Laboratory data

Pd2ZrAl (L2_1, Fm-3m, Z = 4, polycrystal, powder XRD Rietveld) by measurement -> cell volume 260.9 Å³
C (Fd-3m, 8 atoms per cell, 323 K, diffraction) by measurement -> cell volume 45.38 Å³